Computed values

Calculations on Pt replacing Ir in CoIrSi2Sr2 in P-4m2 (1-in-4 replacement) with HSE06 (remark: doubtful: it includes the strain energy of another functional's geometry) yield a substitution energy of 0.02 eV.

With r2SCAN, we obtain for AgF8IrNa2 in P2/m a NN Ir–F separation of 1.92 angstrom, a NN Ag–F separation of 2.02 angstrom and a NN Na–F separation of 2.22 angstrom.

Calculations on CoSi2Ta in Cmcm with r2SCAN yield a ρ of 9.62 g/cm³, a formation energy with respect to competing phases of 41 meV atom⁻¹, an E_coh per atom of 6.02 eV atom⁻¹ and a density of states at the Fermi level of 0.46 per eV per atom.

With r2SCAN, we obtain for B4UW in Cmmm (remark: metallic, and in good metals electrons carry most of the heat) a bulk modulus divided by modulus of rigidity of 1.17, a v_l of 6.50 km/s, a S-wave velocity V_S of 4.10 km/s, an average sound velocity of 4.52 km/s, a Debye temperature θ_D of 612 K and a minimum lattice contribution to the thermal conductivity of 1.7 W m-1 K-1.

When CuInS2 (I-42d) is measured, the band gap is 1.55 eV (chalcopyrite). With HSE06, we obtain for chalcopyrite copper indium sulfide in I-42d a calculated band-gap energy of 1.23 eV.

With r2SCAN, we obtain for Ni6TaZr in P-6m2 a D(E_F) with spin-orbit interaction of 0.42 per eV per atom and a spin-orbit-corrected cohesive energy E_coh of 5.44 eV atom⁻¹.

Calculations on Ag2Br9NpRb3 in P-3m1 with r²SCAN+U yield a mean atoms-in-molecules (AIM) basin volume for Rb of 32.8 Å3, a mean atoms-in-molecules (AIM) basin volume for Ag of 19.5 Å3, a mean atoms-in-molecules (AIM) basin volume for Np of 19.6 Å3 and a mean atoms-in-molecules (AIM) basin volume for Br of 40.6 Å3.

With HSE06, we obtain for Y replacing Mg in tetragonal magnesium fluoride (remark: further charges may be stable) an ε(+/0) − E_v of 8.82 eV and an E_c − ε(+/0) of 0.66 eV.

Experimentally, unstrained AgAlO2 (3-layer polytype, R-3m) has a band gap of 3.2 eV (powder, diffuse reflectance). Calculations on 3R-silver aluminate (biaxially strained by +0.8% in the (0001) plane) with r²SCAN0 yield a calculated band-gap energy of 3.88 eV.

With LDA, we obtain for AlGeY in P-62m (remark: doubtful: it includes the strain energy of another functional's geometry) an enthalpy of formation of -0.65 eV atom⁻¹.

With r2SCAN, we obtain for Ga3Ir4La2Sc in P-4m2 an imaginary part of the dielectric constant due to interband transitions at 3 eV of 17 and an imaginary part of the dielectric constant due to interband transitions at 5 eV of 9.2.

Calculations on HORb in Cmc21 with r2SCAN yield a wavenumber of the lowest-lying optical phonon at the Brillouin zone centre (negative if imaginary) of 59.10 cm^-1, a mean electronic dielectric constant ε_∞ of 2.476 and a directionally averaged long-wavelength refractive index of 1.573.

With r²SCAN+rVV10 with HSE06 band edges, we obtain for As vacancy in MgHgSn2As4 in I-4 (remark: further charges may be stable) an unpaired electron count at charge 0 of 1 and an unpaired electron count at charge -1 of 0.00.

Calculations on a (11-1)-oriented Ag2Ga2STe3 surface in C2 (top layer Ag, then Te, from the bulk band edges) with HSE06 yield a surface ionisation energy of 5.56 eV.

With r²SCAN + SOC, we obtain for Ag2Ge2Sr in I4/mmm (remark: The undoped crystal's own electrons and holes change the coefficient by 10 μV/K or more up to 10²⁰ per cm³ at 300 K, up to 10²¹ at 600 K and up to 10²¹ at 900 K, and the second set's often at heavier doping and lower temperature too. Those values hang on the overlap, and on giving electrons and holes the same relaxation time. r2SCAN can close a real gap) a Seebeck coefficient S (undoped, DOS scattering, 300 K) of -1 uV/K, a Seebeck coefficient S (undoped, DOS scattering, 600 K) of -3 uV/K and a Seebeck coefficient S (undoped, DOS scattering, 900 K) of -3 uV/K.

Calculations on a neutral Te vacancy in O9Te4 in R-3 (at (0.02, 0.28, 0.58), Wyckoff 18f, μ_Te at the Te-rich limit) with r²SCAN+rVV10 yield a change in total magnetization of 0.0 μ_B.